compound, symmetry, system, functional, remark, highest phonon wavenumber at q = 0 (without LO–TO splitting) [cm-1], experimental value
Zn2SnO4, I-42m, -, PBEsol, without LO-TO splitting, 651, "Zn2SnO4 (inverse spinel, Fd-3m): highest zone-centre phonon = 667 cm⁻¹ (ceramic, 300 K, Raman spectroscopy)"
trigonal CV₂, "P3̄m1, no. 164", "+3% uniaxial strain along [0001], other dimensions held", PET-OMat-S (machine-learned potential), without LO-TO splitting, 650, -
tetragonal LaLuCu₂O₂Se₂, "P4mm, no. 99", "-2.4% uniaxial strain along [100], other dimensions held", r²SCAN+D4, without LO-TO splitting, 519, -
trigonal RbLiSnCl₆, "P312, no. 149", +1.6% biaxial strain in the (0001) plane, PBEsol, without LO-TO splitting, 310, -
V6Pd2CuAu, Amm2, "-3% uniaxial strain along [001], other dimensions held", r2SCAN, without LO-TO splitting, 331, -
rhombohedral Sr₂Pd₃O₈, "R3̄m, no. 166", -, r2SCAN, without LO-TO splitting, 609, -
Ba4Ag, Pm-3m, -, r2SCAN, without LO-TO splitting, 105, -
tetragonal Au₃PSe₄, "I4̄2m, no. 121", -, PET-OMAD-S (machine-learned potential), without LO-TO splitting, 333, -